Laboratory data

formula	unit-cell volume (measured)
BaCl2 (Pnma, Z = 4, quoted from Brackett et al.)	350.5 Å³, or 29.21 Å³ per atom